In experiments on Ba0.5Sr0.5TiO3 (alloy, Pm-3m), the optical gap is 3.2 eV (film, spin-coated at 8000 rpm on Si(100), annealed 850 C, reflectance Tauc plot). In experiments on BaSrTi2O6 (alloy, Pm-3m), the smallest direct gap is 3.96 eV (film, optical transmittance). We ran GW (G0W0 from r²SCAN) on BaSrTi<sub>2</sub>O<sub>6</sub> (#107) and found that its calculated minimum direct band gap is 3.56 eV, its quasiparticle renormalization factor Z at the VBM is 0.74, its renormalisation factor Z at the conduction-band minimum is 0.75, its calculated band-gap energy (incl. SOC) is 3.56 eV and its calculated spin-orbit-corrected direct band-gap energy is 3.56 eV.